First-principles data

compound & space group & case & lab value & functional & remark & result \\
\hline
SrBiNpO$_{6}$ & P-31c & - & - & r²SCAN & - & electrons per atom (filled shells, Np 5f) 3.5; band centre from the valence band top (filled shells, Np 5f) -1.75 eV; electrons per atom (filled shells, O 2p) 4.7; band centre from the valence band top (filled shells, O 2p) -1.93 eV \\
Bi$_{2}$B$_{9}$S$_{9}$ & P-1 & treated as non-magnetic & - & r²SCAN+rVV10 & - & volume 17 Å³/atom \\
NiAl$_{2}$S$_{4}$ & P-3m1 & - & - & r²SCAN+rVV10 & - & shear modulus 26 GPa; Young's modulus 65 GPa \\
CaLaAgTe$_{3}$ & P2$_{1}$/m & substitutional Zr impurity at the La site (ZrLa) & - & r²SCAN+rVV10 with HSE06 band edges & - & transition level above valence band (+1/0) 1.02 eV; transition level below conduction band (+1/0) 0.23 eV \\
kawazulite (Bi$_{2}$Te$_{2}$Se) & - & - & density 8.08 g/cm³ (kawazulite, calculated from X-ray cell), formation enthalpy -112 kJ/mol & r²SCAN+rVV10 & - & energy above hull 0.0 meV/atom; cohesive energy 2.91 eV/atom; density 7.56 g/cm³; formation energy with spin-orbit coupling -0.261 eV/atom \\
CdI2 & R-3m & sheet, 3 layers & - & r²SCAN+D3(BJ) & - & surface ionization energy 6.6 eV \\
BaCu2SnS4 & C2 & - & BaCu2SnS4 (trigonal P31): electronic permittivity 4.8 (film, spectroscopic ellipsometry) & r²SCAN shifted to the HSE06 gap & - & refractive index at long wavelengths 2.45; electronic permittivity 6.03; refractive index at 589 nm 2.77; birefringence at long wavelengths 0.340; birefringence at 589 nm 0.616; onset of direct absorption at 1 per μm 2.19 eV \\
Y$_{4}$Ga$_{2}$Si$_{5}$ & P2/m & - & - & r²SCAN & - & plasma frequency 3.73 eV; rms Fermi velocity 6.41 ×10⁵ m/s; resistivity times mean free path 23.9 ×10⁻¹⁶ Ω m²; lowest plasma frequency 3.24 eV; highest plasma frequency 4.52 eV; resistivity times mean free path along best axis 18.1 ×10⁻¹⁶ Ω m² \\
CsBiMo$_{2}$O$_{8}$ & P-3 & - & - & r²SCAN & without LO-TO splitting & highest zone-center phonon 960 cm-1 \\
SrAuZn$_{2}$Al & I4mm & - & - & r²SCAN & - & permittivity at 633 nm (ε1) -20; permittivity at 633 nm (ε2) 19 \\
MnFeCoSi & F-43m & (110) surface & - & r²SCAN & - & surface energy 2.2 J/m2 \\
Ba$_{2}$NdMoO$_{6}$ & C2/m & - & - & r²SCAN+U shifted to the HSE06 gap & - & refractive index at 589 nm (along c) 2.26; refractive index at 589 nm (along b) 2.27; refractive index at 589 nm (perpendicular to the bc plane) 2.31 \\